compound  symmetry  system  functional  remark  result  lab value
sodium manganese chloride NaMn5Cl12  C2/m  -  r²SCAN+U+rVV10 shifted to the HSE06 gap  -  n(589 nm) at 26° from c 1.56; refractive index at 589 nm in a direction 41° from the b axis 1.84; index of refraction at 589 nm along a principal axis tilted 30° from a 1.96  -
Pd-Pt-Ag compound Pd4Pt5Ag2  C2/m  -  r2SCAN  -  average atomic basin volume of palladium from Bader analysis 15.2 Å^3; average atomic basin volume of platinum from Bader analysis 16.4 Å^3; average atomic basin volume of silver from Bader analysis 14.8 Å^3  -
kesterite CuZn2InS4  -  temperature: 300  r2SCAN  -  max. principal κ_L (300 K, BTE, r2SCAN) 12.68 W/(m K); r2SCAN-BTE orientationally averaged lattice thermal conductivity at 300 K in the isotopically pure limit 12.70 W/(m K); four-phonon (4ph) share of scattering among the phonons responsible for heat transport at 300 K from the Peierls–Boltzmann equation in r2SCAN 15.8 %; phonon mean-free-path at a normalised accumulated thermal conductivity of 0.5 at 300 K (Peierls–Boltzmann equation, r²SCAN) 211.0 nm; r2SCAN phonon thermal conductivity in the a direction at 300 K from Boltzmann transport theory 12.68 W/(m K); lattice thermal conductivity along the b axis at 300 K (BTE, r2SCAN) 12.68 W/(m K)  -
Be2GeSiP4  I-4  As-for-Si substitution  r²SCAN with HSE06 band edges  -  number of unpaired electrons (q = +1) 0.00; number of unpaired electrons (q = 0) 1  -
GdInO3 (11-20) on top of LaYO3 (110)  -  -  r²SCAN+rVV10 with HSE06 band edges  4f levels left out  hole barrier from GdInO3 into LaYO3 -0.08 eV; electron barrier from LaYO3 into GdInO3 -2.90 eV  -
BaAgP (10-10) contacted by Cr (100)  -  -  r²SCAN+rVV10 with HSE06 band edges  this method failed a lab check: a barrier's change between two metals on one substrate  φ_Bn 0.49 eV; φ_Bp 0.25 eV  -
Mg-Zn compound Mg2Zn3  Cmce  -  r2SCAN  -  nearest-neighbour Zn–Zn distance 2.47 angstrom; nearest-neighbour bond length d(Mg–Zn) 2.80 angstrom  -
Os (0001) on top of InTaO4 (010)  -  -  r²SCAN+rVV10 with HSE06 band edges  -  φ_Bn 1.73 eV  -
lithium neptunium oxide Li2NpO4  Pnma  -  r²SCAN shifted to the HSE06 gap  -  refractive index along the a axis at 589 nm 2.08; index of refraction along b at a wavelength of 589 nm 2.09; RI at 589 nm (along c) 2.09  -
Zr-Ir-Co compound Zr2IrCo  R-3m  neutral Ir vacancy defect, 32-atom supercell  GAM  -  density of electronic states g(E) within roughly 0.4 eV on either side of the Fermi level 0.699 states/eV per atom; M_tot per cell 0.001 μB; largest on-site spin moment 1.560 μB  -
Ca2BrClF2  P4mm  -  r²SCAN+rVV10 shifted to the HSE06 gap  -  lowest photon energy with direct absorption coefficient α_dir ≥ 1 μm⁻¹ 6.95 eV; calculated absorption onset relative to the band gap 0.17 eV; lowest photon energy with direct absorption coefficient α_dir ≥ 10 μm⁻¹ 7.63 eV; direct-transition absorption coefficient α(589 nm) 0.00 per μm; photovoltaic efficiency limit of a 0.5 μm film from direct optical transitions 0.0 %  -
Fe-Co-Sn compound Fe7Co8Sn  Pm-3m  -  r2SCAN  -  enthalpy of formation -0.2 eV atom⁻¹  -
Rh-Pt-Zn compound Rh2PtZn  Cm  -  r2SCAN  -  enthalpy of formation -0.2 eV atom⁻¹  -
CaSc2SiN4  Cmcm  -  r²SCAN shifted to the HSE06 gap  -  refractive index along the a axis at 589 nm 2.61; index of refraction along b at a wavelength of 589 nm 2.62; RI at 589 nm (along c) 2.46  -
In6BSb7  R3  -  HISS  -  electron band mass 0.05 m0  -
LiIO3  P63  -  r2SCAN  -  lowest ω_opt(Γ) (< 0 if imaginary) 95.94 cm-1; κ_l,avg (300 K) 2.239 W/(m K); 300 K lattice thermal conductivity (LTC) transverse to the c axis 2.181 W/(m K); lattice thermal conductivity κ_L along c at 300 K 2.354 W/(m K); isotropic average of the lattice thermal conductivity tensor at 300 K in the absence of isotopic disorder 2.244 W/(m K)  thermal conductivity 0.65 W/(m K) (α, single crystal, along c), thermal conductivity 1.27 W/(m K) (α, single crystal, in the basal plane), thermal conductivity 0.65 W/(m K) (along c, 298 K)